DFT results

optB88-vdW gives MgCu2VTe4 (space group I-42m) a net magnetic moment of 0.1 μB/atom.
r2SCAN+rVV10 predicts that NiPtS4 (space group C2/m) has a plasma frequency of 1.76 eV, a rms Fermi velocity of 2.95 ×10⁵ m/s, a resistivity times mean free path of 49.0 ×10⁻¹⁶ Ω m², a lowest plasma frequency of 1.29 eV, a highest plasma frequency of 1.97 eV and a resistivity times mean free path along best axis of 39.3 ×10⁻¹⁶ Ω m².
PBEsol, with the gap widened to HSE06's predicts that Li2MgSiTe4 (space group I-42m) has an electronic permittivity with the gap widened to HSE06's of 5.7 and a static permittivity with the gap widened to HSE06's of 7.9.
As measured, Nb5Si3 (I4/mcm) has a formation enthalpy of -516 kJ/mol (at 298 K). r2SCAN gives pentaniobium trisilicide (space group I4/mcm) a formation energy of -0.7 eV/atom.
r2SCAN+rVV10 gives Bi3As (space group R3m) a bulk modulus of 39 GPa.
MACE-MPA-0 (machine-learned potential) gives ScZrCu4Ga2 (space group P-6m2) a formation energy of -0.4 eV/atom.
r2SCAN+rVV10 predicts that Ca4BiAs2 (space group I-42d) has a nearest neighbours (Ca–As) of 2.94 Å and a nearest neighbours (Ca–Bi) of 3.14 Å.
PBEsol+SOC gives NiIr5 (space group P-6m2) (on the lattice of NiCu5) a density of states within about 0.2 eV of the Fermi level of 0.956 states/eV per atom.
r2SCAN+rVV10 gives Mg2Al2Se5 (space group P-3m1) a density of 3.97 g/cm³, an energy above competing phases of 17 meV/atom and a cohesive energy of 3.94 eV/atom.
r2SCAN+D4 predicts that TaSi2P4 (space group P-3m1) has a volume of 19 Å³/atom.
PBEsol predicts that MnAl2 (space group P4/mmm) has a longitudinal speed of sound in a polycrystal of 7.420 km/s, a transverse speed of sound in a polycrystal of 4.484 km/s and an elastic Debye temperature of 590.8 K.
r2SCAN predicts that YAgHfS4 (space group Imma) has a highest polar longitudinal frequency of 341 cm-1.
r2SCAN+rVV10 gives YIr2 (110)/InP (110) (remark: this method failed a lab check: work of separation) a work of separation of 2.68 J/m².
HSE06 predicts that LaNb3O9 (space group C2/m) has an electronic permittivity of 4.94, a refractive index of 2.22, a birefringence of 0.063, a reflectance below the gap of 0.144 and an electronic polarisability of 24.9 Å³ per formula unit.
r2SCAN gives La5In2Ge2 (space group Cmce) a largest spin moment within a sphere of 0.11 μB.
r2SCAN predicts that Ba4Nb3O10 (space group I4/mmm) has a formation energy of -3.1 eV/atom.
r2SCAN gives Cs4K2SbP (space group P-6m2) a formation energy of -0.4 eV/atom.
HSE06 gives Rb3NaV2Br9 (space group C2/m) a sizes of the largest moments within atomic spheres (V) of 2.49 μB.
r2SCAN predicts that Nb2PtAl (space group P4/mmm) has a wavelength (dip in reflectance) of 580 nm and a reflectance (dip in reflectance) of 59 %.
r2SCAN gives Nb8Ag (space group I4/mmm) a theoretical band gap of 0.0 eV.
r2SCAN+rVV10 predicts that NiScAlS4 (space group Cc) has a formation energy of -1.3 eV/atom.
r2SCAN gives the (001) surface plane of Ag2NiO2 (space group C2/m) (terminated by Ag over O) a surface energy of 1.3 J/m2.
r2SCAN gives Sc2RuPt (space group P4/mmm) a shear modulus of 74.9 GPa, a Young's modulus of 194 GPa, a Poisson ratio of 0.29, a density of 9.52 g/cm³, a hydrostatic bulk modulus of 157 GPa and a universal anisotropy index of 0.05.
r2SCAN shifted to the HSE06 gap predicts that AcH3F6 (space group R3m) has an onset of direct absorption at 1 per μm of 9.81 eV, a theoretical onset above band gap of 0.33 eV, an onset of direct absorption at 10 per μm of 10.74 eV, a direct absorption at 589 nm of 0.00 per μm and an efficiency of an ideal solar cell 0.5 μm thick by direct absorption of 0.0 %.
r2SCAN gives LuHS (space group P-6m2) a formation energy of -1.7 eV/atom.
r2SCAN+rVV10 predicts that RbCeHgSe3 (space group Cmcm) has a volume of 31 Å³/atom.
HSE06 predicts that Ca2Sc2Sn2O (space group I4/mmm) has a theoretical band gap of 0.0 eV.
HSE06+SOC predicts that electrons in CaAgInF6 (space group P42nm) has a Seebeck coefficient at 600 K (doping 1e+18 per cm³) of -508 μV/K, a Seebeck coefficient at 600 K (doping 1e+19 per cm³) of -312 μV/K and a Seebeck coefficient at 600 K (doping 1e+20 per cm³) of -136 μV/K.
r2SCAN predicts that CaRh3B2 (space group P6/mmm) has a mean on site force constant (Ca) of 79 N/m, a mean on site force constant (Rh) of 217 N/m and a mean on site force constant (B) of 151 N/m.
r2SCAN+U gives NaFeCr2O8 (space group C2/m) a field gradient Vzz (Na) of 0.66 ×10²¹ V/m², a field gradient's asymmetry (Na) of 0.89, a quadrupole coupling size (Na) of 1.67 MHz, a highest NQR line (Na) of 0.938 MHz, a field gradient Vzz (Fe) of 0.37 ×10²¹ V/m² and a field gradient's asymmetry (Fe) of 1.
As measured, unstrained V3Sn (Pm-3n) has a volume of 14.99 Å³/atom (diffraction). PET-MAD-S 1.6 (machine-learned potential) predicts that A15 V3Sn (space group Pm-3n) (-1% uniaxial strain along [110]) has a volume of 15 Å³/atom.
r2SCAN gives Ca2LaSc (space group P4mm) a states at the Fermi level per eV per atom of its element (Ca 3d) of 0.50, a states at the Fermi level per eV per atom of its element (La 5d) of 0.95, a states at the Fermi level per eV per atom of its element (La 4f) of 0.067 and a states at the Fermi level per eV per atom of its element (Sc 3d) of 0.65.